Computed values

Compound & Space group & Method & Remark & Result & expt. \\
\hline
Na$_{4}$Co$_{7}$O$_{16}$ & P2$_{1}$, #4 & r2SCAN & - & G$_{Hill}$ 38.56 GPa; Young's modulus (Voigt–Reuss–Hill average) 104.4 GPa; largest atomic spin magnetic moment 2.769 μB; ν (Hill average) 0.354; longitudinal acoustic velocity (polycrystalline average) 6.274 km s⁻¹; transverse elastic wave velocity in the polycrystal 2.979 km s⁻¹ & - \\
Ba$_{3}$Fe$_{2}$O$_{5}$ & Immm, #71 & CHGNet 0.3.0 (machine-learned potential) & - & G$_{Hill}$ 29.09 GPa; Young's modulus (Voigt–Reuss–Hill average) 76.91 GPa; ν (Hill average) 0.322; longitudinal acoustic velocity (polycrystalline average) 4.412 km s⁻¹; transverse elastic wave velocity in the polycrystal 2.261 km s⁻¹; elastic-constant Debye temperature T$_{D}$ 289.8 K & - \\
NaGeBiTe$_{3}$ & P3m1, #156 & PET-OMat-S (machine-learned potential) & - & G$_{Hill}$ 15.08 GPa; Young's modulus (Voigt–Reuss–Hill average) 38.91 GPa; elastic tensor component C$_{11}$ 60.06 GPa; elastic tensor component C$_{12}$ 18.94 GPa; elastic tensor component C$_{13}$ 21.37 GPa; elastic tensor component C$_{33}$ 39.15 GPa & - \\
HfTiV$_{2}$Mo$_{8}$ & Pmm2, #25 & PET-OMat-S (machine-learned potential) & - & G$_{Hill}$ 46.70 GPa; Young's modulus (Voigt–Reuss–Hill average) 129.5 GPa; largest normal-mode wavenumber at the simulation cell's Brillouin-zone center 351.2 cm-1; formation energy referenced to the P$\bar{4}$m2 phases of TiV$_{3}$Mo$_{8}$ and Hf$_{3}$TiMo$_{8}$ 0.562 meV/atom; ν (Hill average) 0.386; longitudinal acoustic velocity (polycrystalline average) 5.297 km s⁻¹ & - \\
FeIn$_{2}$S$_{4}$ (iron indium sulfide) & I$\bar{4}$, #82 & PET-OMat-S (machine-learned potential) & - & G$_{Hill}$ 15.89 GPa; Young's modulus (Voigt–Reuss–Hill average) 41.01 GPa; elastic tensor component C$_{11}$ 42.55 GPa; elastic tensor component C$_{12}$ 28.12 GPa; elastic tensor component C$_{13}$ 25.82 GPa; elastic tensor component C$_{33}$ 49.27 GPa & - \\
ReCu$_{2}$Zn & P4/mmm, #123 & MACE-MPA-0 (machine-learned potential) & - & G$_{Hill}$ 57.57 GPa; Young's modulus (Voigt–Reuss–Hill average) 156.8 GPa; elastic tensor component C$_{11}$ 309.2 GPa; elastic tensor component C$_{12}$ 141.0 GPa; elastic tensor component C$_{13}$ 149.2 GPa; elastic tensor component C$_{33}$ 222.3 GPa & - \\
RbBiSeTe & R3m, #160 & PBEsol & - & G$_{Hill}$ 16.96 GPa; Young's modulus (Voigt–Reuss–Hill average) 42.97 GPa; elastic tensor component C$_{11}$ 56.12 GPa; elastic tensor component C$_{12}$ 16.01 GPa; elastic tensor component C$_{13}$ 20.80 GPa & - \\
Ti2TaV3C4 & C2 & PET-OMat-S (machine-learned potential) & - & G$_{Hill}$ 119.0 GPa; Young's modulus (Voigt–Reuss–Hill average) 296.0 GPa; largest normal-mode wavenumber at the simulation cell's Brillouin-zone center 737.2 cm-1; formation energy referenced to the Immm phases of TiTa$_{2}$C$_{2}$ and TiV$_{2}$C$_{2}$ 18.92 meV/atom; ν (Hill average) 0.243; longitudinal acoustic velocity (polycrystalline average) 7.162 km s⁻¹ & - \\
YTa$_{4}$Mn$_{5}$ & P4/mmm, #123 & PET-OMat-S (machine-learned potential) & - & G$_{Hill}$ 74.52 GPa; Young's modulus (Voigt–Reuss–Hill average) 194.8 GPa; elastic tensor component C$_{11}$ 338.4 GPa; elastic tensor component C$_{12}$ 106.1 GPa; elastic tensor component C$_{13}$ 90.41 GPa; elastic tensor component C$_{33}$ 273.1 GPa & - \\
CdHgSe2 & R3m & PET-OMat-S+D3(BJ) (machine-learned potential) & - & G$_{Hill}$ 13.67 GPa; Young's modulus (Voigt–Reuss–Hill average) 37.46 GPa; elastic tensor component C$_{11}$ 71.42 GPa; elastic tensor component C$_{12}$ 38.70 GPa; elastic tensor component C$_{13}$ 33.98 GPa; elastic tensor component C$_{33}$ 75.71 GPa & - \\
In$_{4}$Ni$_{4}$BiSb$_{3}$ & P$\bar{4}$3m, #215 & PET-OMat-S (machine-learned potential) & - & G$_{Hill}$ 30.12 GPa; Young's modulus (Voigt–Reuss–Hill average) 79.93 GPa; largest normal-mode wavenumber at the simulation cell's Brillouin-zone center 175.5 cm-1; formation energy referenced to the F$\bar{4}$3m phases of InNiSb and InNiBi 3.670 meV/atom; ν (Hill average) 0.327; longitudinal acoustic velocity (polycrystalline average) 3.746 km s⁻¹ & - \\
MgSc$_{2}$GeO$_{6}$ & R3, #146 & r2SCAN & - & G$_{Hill}$ 90.71 GPa; Young's modulus (Voigt–Reuss–Hill average) 231.6 GPa; elastic tensor component C$_{11}$ 331.6 GPa; elastic tensor component C$_{12}$ 150.5 GPa; elastic tensor component C$_{13}$ 95.09 GPa & - \\
TlNaCdO$_{2}$ & C2/m, #12 & MACE-MPA-0 (machine-learned potential) & doubtful: the cell is unstable against strain in DFT & G$_{Hill}$ 9.96 GPa; Young's modulus (Voigt–Reuss–Hill average) 26.71 GPa; ν (Hill average) 0.340; longitudinal acoustic velocity (polycrystalline average) 2.516 km s⁻¹; transverse elastic wave velocity in the polycrystal 1.238 km s⁻¹; elastic-constant Debye temperature T$_{D}$ 155.1 K & - \\
MnPbTeO$_{6}$ & P312, #149 & PET-OMat-S (machine-learned potential) & not the ground state & G$_{Hill}$ 46.40 GPa; Young's modulus (Voigt–Reuss–Hill average) 120.5 GPa; elastic tensor component C$_{11}$ 208.4 GPa; elastic tensor component C$_{12}$ 90.62 GPa; elastic tensor component C$_{13}$ 57.78 GPa; elastic tensor component C$_{33}$ 118.3 GPa & - \\
MoAg & R$\bar{3}$m, #166 & MACE-MPA-0 (machine-learned potential) & - & G$_{Hill}$ 25.14 GPa; Young's modulus (Voigt–Reuss–Hill average) 71.42 GPa; structural energy difference relative to the Pmma form 71.06 meV/atom; ν (Hill average) 0.420; longitudinal acoustic velocity (polycrystalline average) 4.218 km s⁻¹; transverse elastic wave velocity in the polycrystal 1.564 km s⁻¹ & - \\
scheelite calcium tungstate & - & PBEsol & - & G$_{Hill}$ 28.72 GPa; Young's modulus (Voigt–Reuss–Hill average) 77.12 GPa; elastic tensor component C$_{11}$ 142.8 GPa; elastic tensor component C$_{12}$ 70.63 GPa; elastic tensor component C$_{13}$ 45.93 GPa; elastic tensor component C$_{33}$ 128.7 GPa & shear modulus 37.23 GPa (tetragonal, 293 K, Hill average of single-crystal elastic constants), Young's modulus 96 GPa, C11 143 GPa (single crystal, 293 K), C12 61 GPa (scheelite, single crystal, 298 K), C13 56.17 GPa (300 K, ultrasound velocities), C33 127 GPa (tetragonal, single crystal, 298 K) \\
YLuCo$_{4}$Ge$_{4}$ & Cmmm, #65 & PET-OMat-S (machine-learned potential) & - & G$_{Hill}$ 68.06 GPa; Young's modulus (Voigt–Reuss–Hill average) 173.3 GPa; largest normal-mode wavenumber at the simulation cell's Brillouin-zone center 307.5 cm-1; formation energy referenced to the I4/mmm phases of YCo$_{2}$Ge$_{2}$ and LuCo$_{2}$Ge$_{2}$ 0.763 meV/atom; ν (Hill average) 0.273; longitudinal acoustic velocity (polycrystalline average) 5.103 km s⁻¹ & - \\
Hf2BiSb3 & Fmm2 & MACE-MPA-0 (machine-learned potential) & - & G$_{Hill}$ 38.83 GPa; Young's modulus (Voigt–Reuss–Hill average) 101.8 GPa; ν (Hill average) 0.311; longitudinal acoustic velocity (polycrystalline average) 3.674 km s⁻¹; transverse elastic wave velocity in the polycrystal 1.925 km s⁻¹; elastic-constant Debye temperature T$_{D}$ 220.4 K & - \\
Ta$_{3}$Mo$_{5}$ & Imm2, #44 & PET-OMat-S (machine-learned potential) & - & G$_{Hill}$ 84.78 GPa; Young's modulus (Voigt–Reuss–Hill average) 226.6 GPa; ν (Hill average) 0.337; longitudinal acoustic velocity (polycrystalline average) 5.187 km s⁻¹; transverse elastic wave velocity in the polycrystal 2.575 km s⁻¹; elastic-constant Debye temperature T$_{D}$ 337.3 K & - \\
Y$_{3}$ScCu$_{4}$ & P4/mmm, #123 & PET-OMat-S (machine-learned potential) & - & G$_{Hill}$ 33.41 GPa; Young's modulus (Voigt–Reuss–Hill average) 86.97 GPa; elastic tensor component C$_{11}$ 109.0 GPa; elastic tensor component C$_{12}$ 54.18 GPa; elastic tensor component C$_{13}$ 54.14 GPa; elastic tensor component C$_{33}$ 114.3 GPa & - \\
Li2ZnSiTe4 & I-4 & PET-OMat-S+D3(BJ) (machine-learned potential) & - & G$_{Hill}$ 12.77 GPa; Young's modulus (Voigt–Reuss–Hill average) 33.96 GPa; elastic tensor component C$_{11}$ 44.61 GPa; elastic tensor component C$_{12}$ 24.74 GPa; elastic tensor component C$_{13}$ 29.49 GPa; elastic tensor component C$_{33}$ 42.11 GPa & - \\
Ag$_{5}$In & R32, #155 & PET-MAD-S 1.6 (machine-learned potential) & - & G$_{Hill}$ 27.08 GPa; Young's modulus (Voigt–Reuss–Hill average) 72.82 GPa; elastic tensor component C$_{11}$ 119.3 GPa; elastic tensor component C$_{12}$ 69.34 GPa; elastic tensor component C$_{13}$ 49.90 GPa; elastic tensor component C$_{33}$ 126.3 GPa & - \\
TiNbF$_{6}$ & Fm$\bar{3}$m, #225 & PBEsol & - & G$_{Hill}$ 33.52 GPa; Young's modulus (Voigt–Reuss–Hill average) 91.01 GPa; elastic tensor component C$_{11}$ 246.8 GPa; elastic tensor component C$_{12}$ 36.28 GPa; elastic tensor component C$_{44}$ 11.58 GPa; largest atomic spin magnetic moment 1.085 μB & - \\
Sc$_{2}$InTe$_{2}$S$_{2}$ & C2/m, #12 & PET-OMat-S (machine-learned potential) & - & G$_{Hill}$ 13.05 GPa; Young's modulus (Voigt–Reuss–Hill average) 33.42 GPa; largest normal-mode wavenumber at the simulation cell's Brillouin-zone center 300.4 cm-1; ν (Hill average) 0.281; longitudinal acoustic velocity (polycrystalline average) 3.105 km s⁻¹; transverse elastic wave velocity in the polycrystal 1.715 km s⁻¹ & - \\